Calculated properties

Task: estimate the r2SCAN+rVV10 result for silver chromium thiophosphate (AgCrP2S6) in P2/c.
Answer: theoretical band gap 1.5 eV
In the lab, AgCrP2S6 (P2/c) shows an optical gap of 1.32 eV (300 K, absorption onset from transmission and reflection).

Task: estimate the Boltzmann equation in PET-MAD, on a structure that the potential relaxed and DFT didn't result for thallium indium ditelluride (TlInTe2) in C2/c (temperature: 300).
Answer: avg. phonon linewidth/frequency (300 K, BTE, ML potential) 20.82 %

Task: estimate the r²SCAN result for La2ScAgO in P4/mmm.
Answer: main component Vzz of the EFG tensor at La -3.15 ×10²¹ V/m², lanthanum electric field gradient (EFG) asymmetry parameter 0.18, magnitude of the La quadrupole coupling constant 15.7 MHz, max. NQR freq. (La) 3.35 MHz, main component Vzz of the EFG tensor at Sc -9.80 ×10²¹ V/m² and scandium electric field gradient (EFG) asymmetry parameter 0.00

Task: estimate the r²SCAN result for ZrSr4N4 in P-1.
Answer: highest polar LO phonon frequency 666 cm⁻¹

Q: What does r2SCAN+U give for Os2CoRbO8 in C2/m?
A: The avg. Bader charge (Rb) is 0.91 e, the avg. Bader charge (Co) is 1.50 e, the avg. Bader charge (Os) is 2.48 e and the avg. Bader charge (O) is -0.92 e.

Q: What does PET-OMAD-S+D3(BJ) (machine-learned potential) give for lithium zinc phosphate (LiZnPO4) in I-4?
A: The lowest optical phonon frequency at Γ (imaginary shown as negative) is 158.9 cm⁻¹, the direction-averaged lattice contribution to the thermal conductivity at room temperature is 7.899 W m⁻¹ K⁻¹, the phonon thermal conductivity perpendicular to the c-axis at room temperature is 6.993 W m⁻¹ K⁻¹, the c-axis lattice thermal conductivity at room temperature is 9.710 W m⁻¹ K⁻¹ and the mean phonon thermal conductivity κph at room temperature, excluding phonon-isotope scattering is 8.063 W m⁻¹ K⁻¹.

Q: What does PBEsol+DMFT give for Zr2Co6B in Fm-3m?
A: The highest long-lived on-site d-electron moment in the paramagnetic (PM) phase is 0.246 μ_B, the largest instantaneous d-shell magnetic moment is 1.426 μ_B and the effective mass enhancement is 1.541.

Task: estimate the r²SCAN result for MoNaSbO5 (120) in P2_1/c (top layer O, then O, Mo, Na, O, O and SbO).
Answer: offset of occupied surface levels above the VB edge 0.37 eV, onset of empty surface states below the bulk CB edge 0.31 eV and isotropic surface stress f (tensile positive) 0.0 N/m

Q: What does rVV10 give for C5H7N3O3 in P2_1/c (under 4 GPa)?
A: The lowest optical phonon frequency at Γ (imaginary shown as negative) is 45.75 cm⁻¹.

Task: estimate the r²SCAN result for ZnPt2NiSc4 in R-3m.
Answer: DOS at the Fermi level 0.66 per eV per atom

Q: What does r2SCAN+rVV10 give for Pb3B2O6 in C2/m?
A: The electron effective mass is 0.59 m_e.

Q: What does r2SCAN+rVV10 give for Mg(ClO4)2·2H2O in C2/m?
A: The mean Mg Bader volume is 4.6 Å^3, the mean H Bader volume is 2.2 Å^3, the mean Cl Bader volume is 5.2 Å^3 and the mean O Bader volume is 15.7 Å^3.

Q: What does r²SCAN give for PdRu2Y3 in P4/mmm?
A: The partial DOS of Y 4d states at EF per eV and Y atom is 0.36, the partial DOS of Ru 4d states at EF per eV and Ru atom is 0.29 and the partial DOS of Pd 4d states at EF per eV and Pd atom is 0.079.

Q: What does r2SCAN shifted to the HSE06 gap give for Mg2Ga3CrS8 in R-3m?
A: The long-wavelength refractive index is 2.52, the ε∞ is 6.36, the index of refraction at 589 nm is 2.69, the Δn (long-wavelength limit) is 0.055, the optical birefringence at 589 nm is 0.080 and the direct-transition absorption onset at α = 1 × 10⁴ cm⁻¹ is 2.94 eV.

Task: estimate the r²SCAN result for Ge2ON2 in Cc.
Answer: Ge 4s PDOS per atom integrated over occupied states 0.8, germanium 4s band centre (filled states only, valence band top at zero) -9.37 eV, Ge 4p PDOS per atom integrated over occupied states 1.1, germanium 4p band centre (filled states only, valence band top at zero) -4.28 eV, O 2p PDOS per atom integrated over occupied states 5.0 and oxygen 2p band centre (filled states only, valence band top at zero) -2.76 eV

Q: What does LAK give for RuB in P-6m2?
A: The volume per atom is 10 Å3/atom.